- GaN (wurtzite, P63mc, 4 atoms per cell, 298 K): unit-cell volume (measured) 45.67 Å³
- Rh2As (α, anti-CaF2 type (C1), Fm-3m, 12 atoms per cell): unit-cell volume (measured) 183.1 Å³
- HfPtSi (Pnma, Z = 4, quoted from experiment): unit-cell volume (measured) 190.8 Å³
- Cs2KHoCl6 (elpasolite (cubic K2NaAlF6 type), Fm-3m, 40 atoms per cell, powder X-ray diffraction): unit-cell volume (measured) 1374 Å³